DFT results

Task: estimate the r2SCAN+rVV10 result for a film of NaBiO3(0001) (R-3) on MgI2(0001) (P-3m1).
Answer: interfacial work of separation 0.203 J/m², shortest film–substrate distance 3.05 Å and interface dipole -0.301 eV

Task: estimate the r2SCAN+U result for CeI6K2Rb in #146.
Answer: energy above the hull (EAH) 29 meV/atom and density 3.45 g/cm^3

Q: What does r2SCAN give for NiAuAs2 in P-3m1 (remark: metallic, and in good metals electrons carry most of the heat)?
A: The ratio of bulk to shear moduli (K/G) is 9.78, the P-wave velocity V_P is 3.75 km s⁻¹, the shear-wave speed c_s is 1.12 km s⁻¹, the average acoustic velocity is 1.28 km s⁻¹, the Debye temperature is 148 K and the minimum lattice thermal conductivity κ_min is 0.50 W m⁻¹ K⁻¹.

Task: estimate the r2SCAN with HSE06 band edges result for a phosphorus substitutional on silicon (P_Si) in Al4Mg2O18Si5 in #66 (4a site (0, 0, 0.25), most favorable growth conditions for the defect).
Answer: ΔH_f (E_F = E_VBM + E_g/2) 0.34 eV

Q: What does r2SCAN give for ThPtSn in F-43m?
A: The heat of formation is -1.18 eV/atom.

Q: What does HSE06 give for TeO3 (tellurium trioxide) in #63?
A: The calculated energy gap is 2.65 eV.
In experiments on TeO3 (VF3-type rhombohedral (phase I, beta-TeO3), R-3c), the band gap is 3.25 eV (powder).

Q: What does r2SCAN+rVV10 with HSE06 band edges give for a cerium substitutional on indium (Ce_In) in InP (indium phosphide) (defect formation energy minimized over growth conditions)?
A: The ΔH_f (E_F = E_VBM + E_g/2) is 2.04 eV.

Q: What does r2SCAN with HSE06 band edges give for a tin substitutional on indium (Sn_In) in calcium ferrite-type strontium indate (Wyckoff 4c, x = 0.08, y = 0.25, z = 0.89) (remark: further charges may be stable)?
A: The (0/+) donor level above the valence band is 3.44 eV and the (0/+) donor level below the conduction band is 0.02 eV.

Q: What does r2SCAN+U give for Mn2FeF8 in I-42m?
A: The reflectance (λ = 450 nm) is 12 %, the reflectance (λ = 550 nm) is 6 %, the reflectance (λ = 633 nm) is 3 % and the reflectance (λ = 650 nm) is 4 %.

Q: What does r2SCAN give for BaLaPtSr2 in #123?
A: The calculated E_gap with SO coupling is 0.00 eV.

Q: What does DD-RSH-CAM give for a germanium substitutional on carbon (Ge_C) in CN4Si2 in #41?
A: The ZPL energy for hole capture by the -1 charge state is 3.73 eV, the E_rel (h⁺ capture at q = -1) is 1.17 eV, the ⟨ħω⟩ (h⁺ capture, initial q = -1) is 74 meV, the classical nonradiative hole-trapping barrier (defect charge -1 before capture) is 1.39 eV, the emission peak energy for radiative hole capture in charge state -1 is 2.56 eV and the photoluminescence linewidth at 300 K for recombination of a valence-band hole with the defect in charge state -1 is 0.74 eV.

Q: What does r2SCAN give for KNiRhS3 in #11?
A: The NN Ni–S separation is 2.18 Å, the NN Rh–S separation is 2.37 Å and the NN K–S separation is 3.18 Å.

Q: What does PBEsol give for As2CrNi3 in #72?
A: The lowest zone-center optical phonon frequency (negative if imaginary) is -146.1 cm⁻¹.

Task: estimate the r2SCAN result for Al2Ga2La in #139.
Answer: single-axis rms displacement u_rms (La, 0 K) 0.037 Å, single-axis rms displacement u_rms (Ga, 0 K) 0.044 Å and single-axis rms displacement u_rms (Al, 0 K) 0.056 Å

Task: estimate the PBEsol result for CCdTa2 in #164.
Answer: density 13.29 g/cm^3, E_hull (compound itself excluded from the hull) 49 meV/atom and N(E_F) 0.36 per eV per atom

Q: What does r2SCAN give for Ni2ZnZr2 in #127?
A: The 11 component of the elastic stiffness tensor in Voigt notation is 193 GPa, the 12 component of the elastic stiffness tensor in Voigt notation is 106 GPa, the 13 component of the elastic stiffness tensor in Voigt notation is 119 GPa, the 33 component of the elastic stiffness tensor in Voigt notation is 187 GPa, the 44 component of the elastic stiffness tensor in Voigt notation is 55.0 GPa and the 66 component of the elastic stiffness tensor in Voigt notation is 64.5 GPa.